Computed values

When electron transport in Al2SSe2 in Imm2, #44 is calculated with HSE06+SOC, the thermoelectric power at 600 K and a carrier density of 1e+18 cm⁻³ is -525 μV/K, the thermoelectric power at 600 K and a carrier density of 1e+19 cm⁻³ is -333 μV/K, the thermoelectric power at 600 K and a carrier density of 1e+20 cm⁻³ is -171 μV/K and the thermoelectric power at 600 K and a carrier density of 1e+21 cm⁻³ is -61 μV/K.
We ran r²SCAN on Ni2SbSnTi2 in I-42d, #122 (at 300 K) (remark: metallic, and in good metals electrons carry most of the heat; the lattice part leaves out scattering by electrons, so may be too high) and found that its phonon thermal conductivity along the a axis is 12 W/m·K, its LTC along the b-axis is 12 W/m·K and its c-axis lattice thermal conductivity is 12 W/m·K.
We ran r2SCAN+rVV10 on C3H9B3Cl9N3Si3 in R3c and found that its n(Si 3p) per atom summed over filled states is 1.4, its centroid of the occupied Si 3p PDOS (E_VBM = 0) is -4.27 eV, its n(B 2p) per atom summed over filled states is 1.6, its centroid of the occupied B 2p PDOS (E_VBM = 0) is -3.52 eV, its n(C 2p) per atom summed over filled states is 3.6 and its centroid of the occupied C 2p PDOS (E_VBM = 0) is -3.09 eV.
When p-type carriers in potassium strontium carbonate fluoride in P-6m2, #187 is calculated with r2SCAN+SOC, the maximum power factor per unit relaxation time (PF/τ) at 300 K is 12 ×10¹⁰ W/(m K² s), the maximum power factor per unit relaxation time (PF/τ) at 600 K is 20 ×10¹⁰ W/(m K² s) and the maximum power factor per unit relaxation time (PF/τ) at 900 K is 25 ×10¹⁰ W/(m K² s).
We ran HSE on GeH4Si2 in P21/c, #14 and found that its computed band gap Eg is 2.55 eV.
We ran r²SCAN on O8SnSr6 in Fm-3m, #225 and found that its gravimetric heat capacity at constant volume (298 K) is 0.419 J/(g K).
When Cl6RuV in P31m, #157 is calculated with r2SCAN+U+rVV10 shifted to the HSE06 gap, the threshold energy for direct absorption of 10 per micrometer is 2.31 eV and the ideal solar cell efficiency η (thickness L = 0.5 μm, direct absorption) is 25.1 %.
When a (311)-oriented BaO6Ra2W surface in Fm-3m, #225 is calculated with r²SCAN, the surface energy σ is 0.56 J/m2.
When Bi2NiO8Pt in P2/m, #10 is calculated with GGA-PBEsol, the formation enthalpy is -0.81 eV atom⁻¹.
When ScZr3 in P-6m2, #187 (on the lattice of YZr3) is calculated with r2SCAN+SOC, the density of states N(E) averaged over approximately EF ± 0.2 eV is 1.078 states/eV per atom and the average Fermi velocity is 2.346 10⁵ m/s.
When Mg2CdZn2S5 in I-4m2 is calculated with r²SCAN, the main Raman peak position is 90 1/cm, the integrated intensity of the strongest Raman line as a percentage of the total is 59, the scattering efficiency of the strongest Raman line is 87 ×10⁻⁹ per cm per sr, the total Raman efficiency S_tot is 150 ×10⁻⁹ per cm per sr and the Tr(ε∞)/3 is 4.70.
When amorphous Si72Ba19Mg9 oxynitride with 59% N is calculated with r2SCAN+rVV10 (remark: a learned potential made the glass; this method failed its lab check; its conductivities tend to be low), the Allen–Feldman thermal conductivity κAF at T = 100 K is 0.332 W/m·K, the Allen–Feldman thermal conductivity κAF at T = 150 K is 0.495 W/m·K, the Allen–Feldman thermal conductivity κAF at T = 200 K is 0.616 W/m·K, the Allen–Feldman thermal conductivity κAF at T = 250 K is 0.705 W/m·K, the Allen–Feldman thermal conductivity κAF at T = 400 K is 0.863 W/m·K and the Allen–Feldman thermal conductivity κAF at T = 500 K is 0.918 W/m·K.
When BaO8P2Pt in C2/m, #12 is calculated with r²SCAN, the band gap pressure coefficient is 23.8 meV/GPa, the computed change in band gap per unit volumetric strain is -1.55 eV, the computed change in the smallest direct energy gap per unit volumetric strain is -1.04 eV and the K is 65.1 GPa.
When Sc2ZrGa in P4/mmm is calculated with r²SCAN, the minimum Sc–Sc interatomic distance is 3.08 angstrom and the Zr–Ga nearest-neighbor distance is 3.08 angstrom.
When ORb3 in C2/m, #12 is calculated with optB86b-vdW, the mass density is 2.47 g/cm^3, the energy relative to competing phases is 9 meV atom⁻¹ and the DOS at the Fermi level is 0.37 per eV per atom.
We ran r2SCAN+U+rVV10 on LiV2F10·2H2O in P1, #1 and found that its average partial charge on lithium by Bader partitioning is 0.91 e, its average partial charge on vanadium by Bader partitioning is 2.53 e, its average partial charge on oxygen by Bader partitioning is -1.21 e, its average partial charge on hydrogen by Bader partitioning is 0.67 e and its average partial charge on fluorine by Bader partitioning is -0.62 e.
We ran DFT-LDA on LuO7ScSi2 in C2, #5 and found that its harmonic average of the effective mass of holes over crystal directions is 2.829 m_0.
When In2SnO4 in P4212 is calculated with r2SCAN+rVV10, the mass density is 6.54 g/cm^3 and the E_coh is 4.53 eV atom⁻¹.
When lithium tetrachloroaurate in C2/c, #15 is calculated with r2SCAN+rVV10, the hole effective mass along b is 0.92 m_0, the hole effective mass mh* normal to the (001) plane is 3.5 m_0 and the hole effective mass along a is 11 m_0.
When electrons in LuBiO2 in R-3m is calculated with HSE06+SOC, the maximum power factor per unit relaxation time (PF/τ) at 300 K is 0.88 ×10¹⁰ W/(m K² s), the maximum power factor per unit relaxation time (PF/τ) at 600 K is 0.088 ×10¹⁰ W/(m K² s) and the maximum power factor per unit relaxation time (PF/τ) at 900 K is 0.21 ×10¹⁰ W/(m K² s).
We ran r²SCAN on a (71-1)-oriented Ga4O8Ti surface in C2/m, #12 (Ga4O8Ti termination above Ga4O8Ti, from the bulk band edges) and found that its surface electron affinity χ is 4.92 eV.
We ran rVV10 on NbRh3V2 in P4/mmm, #123 and found that its formation enthalpy is -0.37 eV atom⁻¹.
We ran r2SCAN+D3(BJ)-ATM on C10H12Br2CuN4O2 in P-1, #2 and found that its volume per atom is 10.7 A^3/atom. Experimentally, it has a volume of 10.84 Å³/atom (123 K, diffraction).
When Al2MoNi in Fm-3m, #225 (+1% biaxial strain in the (001) plane) is calculated with EAM (force field) (remark: without LO-TO splitting), the highest optical phonon frequency at Γ is 246 1/cm.
When As2CaO6 in P-31m, #162 is calculated with r²SCAN, the average partial charge on calcium by Bader partitioning is 1.69 e, the average partial charge on arsenic by Bader partitioning is 2.88 e and the average partial charge on oxygen by Bader partitioning is -1.24 e.
When Hf3C2Sb in P63/mmc (+1.5% biaxial strain in the (0001) plane, other dimensions held) is calculated with AM05, the density of states N(E) averaged over approximately EF ± 0.4 eV is 0.352 states/eV per atom.
When Cr3NiIr4 in I4/mmm is calculated with r2SCAN+SOC, the anisotropy constant K is -8.68 MJ/m³ and the magnetocrystalline anisotropy energy is -1.9 meV per magnetic atom.
We ran r²SCAN on B6CrSc2 in Pbam, #55 and found that its formation enthalpy is -0.79 eV atom⁻¹.
When GaIn4Pd in I41/amd, #141 is calculated with r²SCAN, the n(Pd 4d) per atom summed over filled states is 9.3, the EF-referenced center of mass of the occupied Pd 4d partial DOS is -3.53 eV, the n(In 5s) per atom summed over filled states is 1.1, the EF-referenced center of mass of the occupied In 5s partial DOS is -5.42 eV, the n(In 5p) per atom summed over filled states is 1.8 and the EF-referenced center of mass of the occupied In 5p partial DOS is -3.51 eV.
When cobalt disulfide in Pa-3, #205 is calculated with r²SCAN, the local magnetic moment on Co is 1.05 Bohr magnetons. Measurements on it find an ordered moment of 0.9 μB (pyrite, for Co, 2 K).
When HNi2O6Te in P1, #1 is calculated with r2SCAN+U, the electron band mass is 6.70 m_0.
We ran r²SCAN on Ga3La2Pt4Rh in P-4m2, #115 and found that its unscreened free-carrier plasma energy ħω_p is 3.03 eV, its minimum principal-axis bare plasma energy ħω_p,min is 2.48 eV, its lowest plasmon energy ħω_pl is 13.23 eV, its plasmonic quality factor −ε1/ε2 at 633 nm is 0.21, its solar-weighted absorptance of an optically thick sample is 41 % and its T_vis of a 10 nm film is 27 %.